r2SCAN, quasi-harmonic to first order, at constant pressure, with the electrons' part, if any run on tetragonal UCoC2 (uranium cobalt carbide) in P4/nmm, tetragonal finished: C_P (r²SCAN, T = 300 K) = 81.2 J/(mol K)
PBEsol+DMFT run on rhombohedral Ba-Sr-Rh-Sn compound BaSrRhSn in R3m, rhombohedral finished: electronic specific heat coefficient C_el/T = 16.452 mJ/(mol K²)
r2SCAN run on Y2Ge2O7 in P43212 finished: equilibrium volume at 300 K = 13.19 A^3/atom, theoretical density at a temperature of 300 K = 4.98 g/cm^3, B_static = 148 GPa, bulk modulus at 0 K = 145 GPa, bulk modulus at 300 K = 144 GPa, constant-pressure heat capacity at 300 K = 207 J/(mol K); vs experimental value: volume = 13.01 Å³/atom (295 K, diffraction)
r2SCAN run on Sc4Co3In16 in P4/mmm finished: energy above the ground-state hull = 55 meV atom⁻¹, cohesive energy per atom = 3.21 eV per atom, density of states at the Fermi energy = 0.25 per eV per atom, bare Sommerfeld coefficient = 13.3 mJ/(mol K²), density = 7.45 g/cm^3
PET-OMAD-S (machine-learned potential) run on tetragonal Al4P2AsSb in I-4, tetragonal finished: lowest q = 0 optical phonon frequency ν_opt (minus sign if imaginary) = 90.14 cm^-1, average linear thermal expansion coefficient at 300 K = 3.377 ×10⁻⁶ K⁻¹, mode-averaged Grüneisen parameter at T = 300 K = 0.449, Cp (300 K) = 173.36 J/(mol K), S(298.15 K) = 208.16 J/(mol K)
PBEsol run on tetragonal Al5P2As2Sb in I-4m2, tetragonal finished: lowest q = 0 optical phonon frequency ν_opt (minus sign if imaginary) = 58.52 cm^-1, average linear thermal expansion coefficient at 300 K = 2.732 ×10⁻⁶ K⁻¹, mode-averaged Grüneisen parameter at T = 300 K = 0.382, Cp (300 K) = 217.4 J/(mol K), S(298.15 K) = 271.6 J/(mol K)
r2SCAN run on orthorhombic V-Rh compound V11Rh in Immm, orthorhombic finished: energy above the ground-state hull = 0.0 meV atom⁻¹, cohesive energy per atom = 4.88 eV per atom, density of states at the Fermi energy = 1.13 per eV per atom, bare Sommerfeld coefficient = 32.0 mJ/(mol K²), density = 6.95 g/cm^3
r2SCAN run on monoclinic Nb2CuSi2 (niobium copper silicide) in C2/m, monoclinic finished: energy above the ground-state hull = 55 meV atom⁻¹, cohesive energy per atom = 5.74 eV per atom, density of states at the Fermi energy = 0.43 per eV per atom, bare Sommerfeld coefficient = 5.10 mJ/(mol K²), density = 7.00 g/cm^3
r2SCAN+rVV10 run on monoclinic Ge3AsTe6 in P21/m, monoclinic finished: energy above the ground-state hull = 81 meV atom⁻¹, cohesive energy per atom = 2.99 eV per atom, density of states at the Fermi energy = 0.29 per eV per atom, bare Sommerfeld coefficient = 6.8 mJ/(mol K²), density = 6.09 g/cm^3, formation energy with SOC = 0.038 eV per atom
r2SCAN run on hexagonal Cr-Rh compound CrRh3 in P63/mmc, hexagonal finished: energy above the ground-state hull = 25 meV atom⁻¹, cohesive energy per atom = 5.08 eV per atom, density of states at the Fermi energy = 1.03 per eV per atom, bare Sommerfeld coefficient = 9.68 mJ/(mol K²), density = 11.09 g/cm^3
PBEsol+DMFT run on orthorhombic Ti-W-Mo-Co compound TiWMoCo in Imm2, orthorhombic finished: electronic specific heat coefficient C_el/T = 15.544 mJ/(mol K²)
r2SCAN run on tetragonal Cr3PdN (chromium palladium nitride) in P-4m2, tetragonal finished: energy above the ground-state hull = 24 meV atom⁻¹, cohesive energy per atom = 4.25 eV per atom, density of states at the Fermi energy = 0.58 per eV per atom, bare Sommerfeld coefficient = 6.85 mJ/(mol K²), density = 7.31 g/cm^3
r2SCAN run on orthorhombic ThCoGe (thorium cobalt germanide) in Cmcm, orthorhombic finished: energy above the ground-state hull = 39 meV atom⁻¹, cohesive energy per atom = 5.42 eV per atom, density of states at the Fermi energy = 0.63 per eV per atom, bare Sommerfeld coefficient = 4.44 mJ/(mol K²), density = 10.09 g/cm^3, formation energy with SOC = -0.579 eV per atom
PBEsol+DMFT run on cubic Pd-Ag compound PdAg7 in Fm-3m, cubic finished: electronic specific heat coefficient C_el/T = 4.224 mJ/(mol K²)
r2SCAN run on hexagonal ScAuSi (scandium gold silicide) in P-62m, hexagonal finished: energy above the ground-state hull = 9 meV atom⁻¹, cohesive energy per atom = 4.84 eV per atom, density of states at the Fermi energy = 0.22 per eV per atom, bare Sommerfeld coefficient = 1.53 mJ/(mol K²), density = 8.61 g/cm^3, formation energy with SOC = -0.820 eV per atom
PBEsol+DMFT run on Ti3NbPt2 in P4/mmm finished: electronic specific heat coefficient C_el/T = 20.052 mJ/(mol K²)
r2SCAN run on orthorhombic Sr-Zn-Sn compound Sr2Zn2Sn3 in Cmcm, orthorhombic finished: energy above the ground-state hull = 66 meV atom⁻¹, cohesive energy per atom = 2.80 eV per atom, density of states at the Fermi energy = 0.27 per eV per atom, bare Sommerfeld coefficient = 4.55 mJ/(mol K²), density = 5.83 g/cm^3, formation energy with SOC = -0.474 eV per atom
r2SCAN run on monoclinic K5AgO (potassium silver oxide) in C2/c, monoclinic finished: energy above the ground-state hull = 64 meV atom⁻¹, cohesive energy per atom = 1.86 eV per atom, density of states at the Fermi energy = 0.47 per eV per atom, bare Sommerfeld coefficient = 7.77 mJ/(mol K²), density = 1.76 g/cm^3
r2SCAN run on orthorhombic Zr2Ni3As3 (zirconium nickel arsenide) in Pnma, orthorhombic finished: energy above the ground-state hull = 0.0 meV atom⁻¹, cohesive energy per atom = 5.10 eV per atom, density of states at the Fermi energy = 0.51 per eV per atom, bare Sommerfeld coefficient = 9.60 mJ/(mol K²), density = 7.88 g/cm^3
r2SCAN+rVV10, harmonic run on orthorhombic Li2CsBS3 in Pnma, orthorhombic finished: upper limit of the phonon spectrum calculated with vdW-corrected r²SCAN = 902 cm^-1, vibrational entropy at 298 K (dispersion-corrected r2SCAN) = 197.4 J/(mol K), ω of the most imaginary phonon mode (vdW-corrected r2SCAN, negative, 0 if absent) = 0 cm^-1
a learned potential, harmonic, at constant volume, without any electrons' part, on a structure that the potential relaxed and DFT didn't run on triclinic Ga8Mg3Se9S6 in P1, triclinic, element: Mg finished: lattice specific heat C_v at 298 K (harmonic phonons, ML potential) = 590 J/(mol K)
r2SCAN run on hexagonal Ti4PN3 in P63/mmc, hexagonal finished: energy above the ground-state hull = 54 meV atom⁻¹, cohesive energy per atom = 6.29 eV per atom, density of states at the Fermi energy = 0.28 per eV per atom, bare Sommerfeld coefficient = 5.36 mJ/(mol K²), density = 5.11 g/cm^3
PBEsol+DMFT run on tetragonal Hf-Pt-Pd compound Hf4PtPd in P4/mmm, tetragonal finished: electronic specific heat coefficient C_el/T = 7.878 mJ/(mol K²)
r2SCAN+rVV10 run on orthorhombic Ba-Au compound Ba3Au in Cmcm, orthorhombic finished: energy above the ground-state hull = 8 meV atom⁻¹, cohesive energy per atom = 3.01 eV per atom, density of states at the Fermi energy = 0.90 per eV per atom, bare Sommerfeld coefficient = 8.48 mJ/(mol K²), density = 5.45 g/cm^3, formation energy with SOC = -0.390 eV per atom
PBEsol+DMFT run on hexagonal nickel germanide (NiGe) in P63/mmc, hexagonal finished: electronic specific heat coefficient C_el/T = 2.756 mJ/(mol K²)
r2SCAN run on tetragonal Ti-Ta-Co compound TiTaCo2 in P4/mmm, tetragonal finished: energy above the ground-state hull = 9 meV atom⁻¹, cohesive energy per atom = 5.82 eV per atom, density of states at the Fermi energy = 0.70 per eV per atom, bare Sommerfeld coefficient = 6.64 mJ/(mol K²), density = 10.35 g/cm^3, formation energy with SOC = -0.302 eV per atom
r2SCAN+rVV10 run on a-Y2O3–ZrO2–SiO2 (61.3 mol% Y2O3, 27.4 mol% ZrO2, 11.3 mol% SiO2) (remark: a learned potential made the glass) finished: vibrational entropy S_vib at 300 K = 2.45 k_B per atom, E_ZPE = 64.0 meV atom⁻¹
r2SCAN run on Nb4VRh5 in P4/mmm finished: energy above the ground-state hull = 6 meV atom⁻¹, cohesive energy per atom = 6.21 eV per atom, density of states at the Fermi energy = 0.77 per eV per atom, bare Sommerfeld coefficient = 18.2 mJ/(mol K²), density = 10.23 g/cm^3
r2SCAN run on tetragonal ordered Hf0.5Ti0.5In in P4/mmm, tetragonal finished: energy above the ground-state hull = 0.0 meV atom⁻¹, cohesive energy per atom = 4.22 eV per atom, density of states at the Fermi energy = 0.60 per eV per atom, bare Sommerfeld coefficient = 2.84 mJ/(mol K²), density = 9.33 g/cm^3, formation energy with SOC = -0.266 eV per atom
r2SCAN run on orthorhombic Y7Ru2Te2 (yttrium ruthenium telluride) in Imm2, orthorhombic finished: energy above the ground-state hull = 2 meV atom⁻¹, cohesive energy per atom = 4.96 eV per atom, density of states at the Fermi energy = 0.52 per eV per atom, bare Sommerfeld coefficient = 13.5 mJ/(mol K²), density = 6.04 g/cm^3, formation energy with SOC = -0.779 eV per atom
r2SCAN run on orthorhombic La-Pd-Au compound LaPdAu2 in Cmcm, orthorhombic finished: energy above the ground-state hull = 0.0 meV atom⁻¹, cohesive energy per atom = 4.53 eV per atom, density of states at the Fermi energy = 0.33 per eV per atom, bare Sommerfeld coefficient = 3.12 mJ/(mol K²), density = 12.44 g/cm^3, formation energy with SOC = -0.819 eV per atom
PBEsol+DMFT run on monoclinic Rh2Mn2Ca2As3P in C2, monoclinic finished: electronic specific heat coefficient C_el/T = 17.60 mJ/(mol K²)